Computed values

NbPbRbO4 (#11) by r2SCAN -> volume per atom 22.1 A^3/atom
UY2Ba3O9 (#164) by r2SCAN shifted to the HSE06 gap -> ordinary refractive index at 589 nm 1.99, refractive index along the c axis at 589 nm 2.01
AuCuTi (#107) by r2SCAN -> Ti-3d N(EF) per eV per Ti atom 0.83, Cu-3d N(EF) per eV per Cu atom 0.052, Au-5d N(EF) per eV per Au atom 0.046
CsRuC3N3 (#160) by r2SCAN -> r2SCAN high-frequency relative permittivity 3.93
ZnIn2Se2S2 (P1) by r2SCAN and r2SCAN+rVV10 -> wavenumber of the highest-lying longitudinal polar phonon 340 cm⁻¹
α-magnesium antimonide by r2SCAN -> volume per atom 26.2 A^3/atom; vs experimental value: volume = 26.18 Å³/atom (diffraction)
Cu4NiSi2S7 (P1), (-111) surface, ending in Si over S, from the bulk band edges by HSE06 -> VBM depth below vacuum 4.82 eV
Cu2B2SSe3 (#5), Zn atom occupying a Cu lattice site, 1 in 8 by r2SCAN -> calculated width of the largest electronic gap close to EF 1.520 eV, calculated E_LUMO − E_HOMO 0.000 eV
Ca2PdAuAs2 (P-6m2) by r2SCAN -> L* 69, CIELAB a* (+ red, − green) -4, CIELAB b* 1, C*ab 4
Pnma YScO3(001) on Im-3m Nb(110) by r2SCAN+rVV10 (remark: carriers leaked into the film; an idealized interface; this method failed its lab check) -> relaxed-ion interfacial 1/C 0.2 m²/F, extra SiO₂-equivalent thickness with electronic and lattice screening 0.1 angstrom
lead titanate (#148) by r2SCAN+rVV10 -> maximum phonon frequency 724 cm⁻¹, zone-center wavenumber νLO of the highest longitudinal mode 724 cm⁻¹, average phonon frequency 325 cm⁻¹, Debye temperature from the mean phonon frequency 623 K, width of the largest phonon bandgap 0 cm⁻¹, energy of zero-point lattice vibrations 60.4 meV atom⁻¹; vs experimental value: PbTiO3 (P4mm): Debye temperature = 337 K (polycrystal, calorimetric, specific heat)
silica (#12) by r2SCAN (remark: has imaginary modes) -> electronic dielectric constant 1.87, ionic part of the relative permittivity 1.29, refractive index 1.37, Δn 0.019, reflectance in the transparent region below the gap 0.024, αel 3.03 Å³ per formula unit; vs experimental value: SiO2 (quartz (amethyst), P3121): size of the birefringence = 0.009 (single crystal); SiO2 (quartz): refractive index = 1.544 (at 589 nm, uniaxial crystal); SiO2 (α-quartz, P3121): electronic permittivity = 2.4
(100)-oriented Zn2HgMg2Te5 surface (#44), 4.4 Å film by HISS -> VBM depth below vacuum 6.25 eV
Mo4Y2O15 (#14), interstitial Mo, in the growth that favours it most by r2SCAN with HSE06 band edges -> energy of defect formation with the Fermi level at the gap centre 2.13 eV
Sc5Ru4In (P4/mmm) by r2SCAN -> Sc-3d N(EF) per eV per Sc atom 0.44, Ru-4d N(EF) per eV per Ru atom 0.37, In-5s N(EF) per eV per In atom 0.028, In-5p N(EF) per eV per In atom 0.43
AlGaBAs3 (#44) by MACE-MPA-0 (machine-learned potential) -> B0 76 GPa